[DFT-r2SCAN] scheelite LuO4V, biaxially strained by +0.8% in the (001) plane: ΔE vs. the undeformed cell = 1.162 meV atom⁻¹, avg. in-plane stress (+ = tension) = 2.506 GPa
[DFT-PBEsol] rhombohedral SZn (R3m), at the lattice parameters of ZnSe: lowest zone-centre optic mode frequency (negative when imaginary) = 43.07 1/cm, mean clamped-ion dielectric constant = 6.261, directionally averaged long-wavelength refractive index = 2.502; vs observed: unstrained SZn (F-43m): electronic permittivity 5.13; unstrained SZn (β, cubic, F-43m): refractive index 2.368 (single crystal, at 589 nm)
[DFT-r2SCAN] Sr2Rh4PtB4 (Fmmm), (111) surface, ending in half a plane of Rh over Sr: mean of the two principal surface stresses (tension positive) = 1.6 N/m
[DFT-r2SCAN] orthorhombic Ag9Au2La3 (Immm): resistivity–mean free path product along the worst axis = 28.3 ×10⁻¹⁶ Ω m²
[r²SCAN + spin-orbit coupling] orthorhombic CdP2 (Pna21): σ_a/τ (undoped, 900 K) = 0.00036 ×10¹⁸ per Ω m s, relaxation-time-normalized electrical conductivity of the undoped crystal parallel to the b axis at 900 K = 0.00051 ×10¹⁸ per Ω m s, ratio of c-axis electrical conductivity to relaxation time at 900 K without doping = 0.00066 ×10¹⁸ per Ω m s
[r²SCAN shifted to the HSE06 gap + spin-orbit coupling] orthorhombic CuPbS3Sc (Cmcm): index of refraction along a at a wavelength of 589 nm = 3.63, refractive index n_b at 589 nm = 3.53, refractive index n in the crystallographic c direction at λ = 589 nm = 3.58
[DFT-PBEsol] rhombohedral LiNi4Sb2 (R-3m): enthalpy of formation = -0.21 eV/atom
[DFT-r2SCAN] hexagonal CuNi4Y (P-6m2): minimum Ni–Ni interatomic distance = 2.41 Å, nearest-neighbour Ni–Cu distance = 2.42 Å, nearest-neighbour Y–Cu distance = 2.81 Å